Calculated properties

Calculations on 3R-AgScO2 with GW (G0W0 from r²SCAN) yield a calculated band gap of 3.7 eV. Experiment gives it an optical gap of 3.8 eV (powder, diffuse reflectance).

With r²SCAN, we obtain for La3Si2O7Cl3 (space group P2_1) (remark: signs depend on the cell's orientation) a second-harmonic coefficient (d16) of -1.37 pm/V, a second-harmonic coefficient (d14) of 0.44 pm/V, a second-harmonic coefficient (d23) of 0.27 pm/V and a second-harmonic coefficient (d22) of -0.23 pm/V.

With r²SCAN, we obtain for the (0 1 0) surface of WMo2 (space group Fmmm) a surface energy of 3.2 J/m2.

Calculations on Si_Ti in amorphous SrTiO3 (mean value for the sites sampled) with HSE (remark: this method missed its lab check; a learned potential made the glass) yield a vertical level above valence band (charge +1 to 0) of 2.73 eV and a vertical level below conduction band (charge +1 to 0) of 2.12 eV.